At the vdW-DF3-opt2 level, TiTa4Co5 (P4/mmm) shows a theoretical energy band gap of 0.00 eV.
At the HSE06 level, monoclinic C14H12Cl2N2O2Os (C2/c, monoclinic) shows a theoretical energy band gap of 3.22 eV.
At the r²SCAN level, orthorhombic Ni3V2O8 (nickel orthovanadate) (Cmce, orthorhombic) shows a volume per atom of 10.5 A^3/atom. Experimentally, it has a volume of 10.65 Å³/atom (diffraction).
At the Boltzmann equation in r²SCAN level, CrBO3 (R-3c) (temperature: 300) (remark: without scattering by spins) shows a directionally averaged lattice thermal conductivity κL at 300 K from the r2SCAN phonon BTE of 48.99 W/(m K), a minimum principal component of κph(300 K) from the BTE at the r²SCAN level of 45.49 W/(m K) and a ratio of largest to smallest principal lattice thermal conductivity at 300 K from the phonon Boltzmann equation at the r²SCAN level of 1.12.
According to r²SCAN, rhombohedral calcium lanthanum vanadium oxide (CaLa2VO6) (R-3, rhombohedral) has a volume per atom of 13.3 A^3/atom.
At the r²SCAN level, Al diffusing interstitially in zincblende zinc sulphide (q=+3) (remark: In r2SCAN a form with the displaced host atom further from the guest, or the host further rearranged, lies up to 0.3 eV below the lowest compact form) shows a 3D migration energy barrier Em of 1.69 eV.
At the r²SCAN level, orthorhombic Sr2Si5N8 (Pmn21, orthorhombic) shows a magnetic moment of 0.00 μ_B/atom.
At the r²SCAN + spin-orbit coupling level, tetragonal NiErBC (P4/nmm, tetragonal) (remark: The undoped crystal's own electrons and holes change the coefficient by 10 μV/K or more up to 10²¹ per cm³ at 300 K, up to 10²¹ at 600 K and up to 10²¹ at 900 K, and the second set's often at heavier doping and lower temperature too. Those values, of which some even have their sign reversed, hang on the overlap, and on giving electrons and holes the same relaxation time. r2SCAN can close a real gap) shows a thermopower S (undoped, T = 300 K) of -2 μV K⁻¹, a thermopower S (undoped, T = 600 K) of -4 μV K⁻¹ and a thermopower S (undoped, T = 900 K) of -7 μV K⁻¹.
At the r²SCAN+rVV10 level, Pnma ZrPtGe(001) with a Pnma Ni2Ge(100) overlayer shows a work of interfacial separation of 3.21 J m-2, a shortest interatomic distance across the interface of 2.37 angstrom and a ΔΦ (Ni2Ge relative to ZrPtGe) of 0.333 eV.
At the LDA level, trigonal RhLi2O2F (P-3m1, trigonal) (remark: doubtful: it includes the strain energy of another functional's geometry) shows a formation enthalpy of -2.08 eV atom⁻¹.
At the optB86b-vdW level, the Ge_{As} defect (site 2 of 3) in tetragonal strontium magnesium copper arsenide (Sr2MgCu3As4) (P-4m2, tetragonal) (1 of 16 replaced) shows a near-Fermi-level density of states (DOS, window half-width ≈ 0.4 eV) of 0.189 states/eV per atom.
According to r²SCAN, Ba2Ru2Ge2C (C2/m) has a formation enthalpy of -0.48 eV atom⁻¹.
According to r²SCAN, CaAl5 (P6/mmm) has a hyperbolic bandwidth of 0.00 eV and an absorptive part ε2 of the interband dielectric function averaged from 800 to 2500 nm of 58.
At the PBEsol level, Zn2SeTe (R-3m) (on the lattice of Sn2SeTe) (remark: doubtful: a control may not isolate what it is meant to, or may not be quite as described) shows a lowest zone-center optical phonon frequency (negative if imaginary) of -67.24 cm⁻¹.
According to HSE06 + spin-orbit coupling, hole transport in orthorhombic strontium bismuth vanadium oxide (Sr2BiVO6) (Cmc21, orthorhombic) has a Seebeck coefficient α for a doping density of 1e+18/cm³ at 300 K of 706 μV K⁻¹, a Seebeck coefficient α for a doping density of 1e+19/cm³ at 300 K of 508 μV K⁻¹, a Seebeck coefficient α for a doping density of 1e+20/cm³ at 300 K of 309 μV K⁻¹ and a Seebeck coefficient α for a doping density of 1e+21/cm³ at 300 K of 107 μV K⁻¹.
At the r²SCAN with HSE06 band edges level, the H_{i} defect in tetragonal ZnSrAsF (P4/nmm, tetragonal) (in the growth regime where the defect forms most readily) shows a defect formation enthalpy with the Fermi energy at midgap of 1.94 eV.
According to r²SCAN, V3Co2Rh3 (Immm) has a 44 component of the elastic stiffness tensor in Voigt notation of 152 GPa, a 55 component of the elastic stiffness tensor in Voigt notation of 118 GPa and a 66 component of the elastic stiffness tensor in Voigt notation of 122 GPa.
At the r²SCAN+rVV10 level, orthorhombic Co-Zn-In compound CoZn2In (Pmmn, orthorhombic) shows a K0 of 95 GPa.
At the r²SCAN level, the (010) surface of TiV2N3 (Immm) shows a WF of 3.07 eV.
At the PBEsol level, cubic gold lead antimonide (AuPbSb) (F-43m, cubic) (with the lattice vectors of AuSnSb) shows a near-Fermi-level density of states (DOS, window half-width ≈ 0.2 eV) of 0.298 states/eV per atom, a mean Fermi velocity ⟨vF⟩ of 7.410 10⁵ m/s, a polycrystalline shear modulus in the Voigt-Reuss-Hill approximation of 16.85 GPa, a modulus of elasticity (Hill average) of 47.66 GPa, a c11 of 137.1 GPa and a c12 of 70.72 GPa.
According to r²SCAN, monoclinic double perovskite strontium yttrium niobate has a one-dimensional r.m.s. amplitude of vibration of strontium atoms at 0 K of 0.042 angstrom, a one-dimensional r.m.s. amplitude of vibration of yttrium atoms at 0 K of 0.034 angstrom, a one-dimensional r.m.s. amplitude of vibration of niobium atoms at 0 K of 0.031 angstrom and a one-dimensional r.m.s. amplitude of vibration of oxygen atoms at 0 K of 0.060 angstrom.
According to r²SCAN + spin-orbit coupling, Ti3TaCo2 (P4/mmm) has a spin magnetisation of 0.20 T.
According to r²SCAN+rVV10, monoclinic ordered Y3SbTe1.5S0.5 (C2/m, monoclinic) has a Te 5s electron count per atom (filled states) of 1.6, an occupied Te 5s band center relative to the Fermi level of -12.63 eV, a Te 5p electron count per atom (filled states) of 4.6, an occupied Te 5p band center relative to the Fermi level of -4.27 eV, a S 3p electron count per atom (filled states) of 4.6 and an occupied S 3p band center relative to the Fermi level of -5.61 eV.
According to r²SCAN + spin-orbit coupling, free carriers (electrons) in orthorhombic ordered Sr0.5Ca0.5CO3 (Pmc21, orthorhombic) has a maximum PF/τ at 300 K with a Seebeck coefficient of at least 100 μV/K in magnitude of 5.0 ×10¹⁰ W/(m K² s).